Simulation summary

triclinic Rh3Pt8Cu2 (P-1) by r2SCAN meta-GGA -> average volume per atom 14 Å3/atom
amorphous Si58Mg42 oxynitride with 26% N by r²SCAN+rVV10 (remark: a learned potential made the glass) -> mean Born effective charge (BEC) on magnesium atoms 2.05 e, mean Born effective charge (BEC) on nitrogen atoms -2.13 e, mean Born effective charge (BEC) on oxygen atoms -1.81 e, mean Born effective charge (BEC) on silicon atoms 3.07 e
rhombohedral ordered Hf0.5Zr0.5RhSb (R3m), at 300 K by r2SCAN meta-GGA -> ω at 50% κph accumulation (100 nm grains) 90 1/cm, ω at 90% κph accumulation (100 nm grains) 149 1/cm
CaY2InS (P4/mmm), on the lattice of CaLa2InS by HSE06 hybrid DFT (remark: without LO-TO splitting) -> highest Γ-point phonon frequency 394 1/cm
rhombohedral SrIn2RuO6 (R3) by r2SCAN meta-GGA -> density ρ 6.83 g cm⁻³, energy relative to competing phases 43 meV/atom, atomization energy per atom 4.90 eV atom⁻¹, D(EF) 0.14 per eV per atom
tetragonal Zr2Nb (P4/nmm) by optPBE-vdW -> electronic DOS in a window of about ±0.2 eV centered on the Fermi energy 1.485 states/eV per atom
Cs3Bi2Br9 (P-3m1) by r²SCAN shifted to the HSE06 gap+SOC -> static index of refraction (electronic only) 2.12, ion-clamped dielectric constant 4.51, index of refraction n for 589 nm light 2.37, birefringence in the long-wavelength limit 0.001, birefringence at 589 nm 0.016, direct optical absorption onset E_onset at 1 μm⁻¹ 2.42 eV
In5PSb4 (I-4) by PET-OMat-S+D3(BJ) (machine-learned potential) -> lowest zone-center optical phonon frequency (negative if imaginary) 44.90 1/cm, directionally averaged lattice thermal conductivity κL at 300 K 7.234 W/(m K), phonon thermal conductivity perpendicular to the c-axis at 300 K 7.478 W/(m K), c-axis κ_lat at 300 K 6.745 W/(m K), average lattice thermal conductivity of the isotopically pure crystal at 300 K 7.259 W/(m K)
Rb2PtCl6(110)/CaO(100) stack by r²SCAN+rVV10 -> interface separation energy 0.278 J m-2, shortest film–substrate distance 3.00 Å, potential step due to the interface dipole 0.929 eV
La2Ag2O2TeSe (P4mm), Zr on La's site, site 1b at 0.5 0.5 0.6 by r²SCAN with HSE06 band edges -> zero-phonon line for hole capture in charge state 0 1.77 eV, structural relaxation energy after a defect of charge 0 captures a hole 0.33 eV, avg. phonon energy (h⁺ capture at q = 0) 48 meV, lower limit on the Huang–Rhys factor for hole capture by a center of charge 0 6.8, classical NMP hole-capture barrier (initial charge state 0) 1.59 eV, emission maximum assuming radiative hole capture by a center of charge 0 1.44 eV
orthorhombic RbCuZrS3 (Cmcm) by HSEsol -> calculated band gap Eg 1.4 eV [experimental value: band gap = 1.44 eV (diffuse reflectance)]
triclinic C9H12Cu2N8O3 (P-1) by r²SCAN+rVV10 -> energy separation to the next valence band of the same spin 0.00 eV, depth of the opposite-spin valence-band top below the VBM 0.05 eV